Simulation summary

Formula  Symmetry  System  lab value  Method  Remark  Result
YHfTaO6  Pc  -  -  HSE06 hybrid DFT  -  volume 12.0 Å3/atom
NbSi31  I-43m  -  -  r2SCAN meta-GGA  -  volume 20.5 Å3/atom
FeBr2  -  sheet, two layers, turned 180°, Br over a deeper Br  -  r2SCAN+rVV10  -  lattice parameter a 3.700 Å; average nearest-neighbor distance ⟨dNN⟩ 2.605 Å; thickness d from the bottommost to the topmost atom 9.246 Å; interlayer separation d (center to center) 6.264 Å
CoSn  Pm-3m  on the lattice of CoGa  -  DFT (PBEsol)  -  density of states within about 0.2 eV of the Fermi energy 0.734 states/eV per atom; average Fermi velocity 4.026 10⁵ m/s; max. atomic spin moment ms 0.000 Bohr magnetons; direction-averaged Drude plasma frequency 6.037 eV; orientation-averaged ρλ product 6.779 10⁻¹⁶ Ω m²
K4PbO3  P-1  -  -  DFT (PBEsol)  -  volumetric mass density 3.79 g/cm^3
CaGe3Te4  Pm-3m  -  -  r2SCAN+rVV10  -  volumetric mass density 5.71 g/cm^3; crystal binding energy relative to isolated atoms 3.50 eV per atom
V2O5  P-3m1  no spin  V2O5 (Pmmn): density 3.32 g/cm³ (293 K), cohesive energy 5.6292 eV per atom (0 K)  r2SCAN meta-GGA  -  volumetric mass density 2.25 g/cm^3; crystal binding energy relative to isolated atoms 5.78 eV per atom
rhombohedral germanium telluride  -  -  GeTe (Fm-3m): volume 26.81 Å³/atom (diffraction)  SCAN  -  volume 26.4 Å3/atom
cubic K3Sb  Fm-3m  -  a = 8.493 Å (cubic, BiF3 type), density 2.59 g/cm³ (cubic, X-ray density)  DFT (PBEsol)  -  lattice parameter a 8.398 Å; volumetric mass density 2.681 g/cm^3; average nearest-neighbor distance ⟨dNN⟩ 3.636 Å
AuPbBi  I4mm  -  -  PBEsol with the coupling to phonons  -  γ 6.11 mJ/(mol K²)
germanium monoxide  P4/nmm  -  -  HSEsol  -  calculated smallest direct gap 2.631 eV
CaMnO2  Pmmn  double counting: following, kelvin: 600  -  PBEsol+DMFT at 600 K, paramagnetic  -  calculated energy gap of the paramagnetic state from dynamical mean-field theory 4.2 eV; largest long-lived local moment along one axis in paramagnetic DMFT 4.9 Bohr magnetons; largest DMFT instantaneous on-site magnetic moment (z component) 4.87 Bohr magnetons
PrAuSn  P6_3mc  -  -  HSE06 hybrid DFT  4f levels left out  calculated electronic band gap 0.00 eV
U2O3Cl4  C2/m  -  -  r2SCAN+rVV10  -  shear elastic modulus 19 GPa; modulus of elasticity 47 GPa
Na3NbS4  I-43m  -  -  HSE06 hybrid DFT  -  calculated minimum direct band gap 2.66 eV
Nb4SnB2S  P-6m2  -  -  PET-OMAD  -  thermal pressure coefficient at 300 K from a machine-learning potential 3.69 MPa/K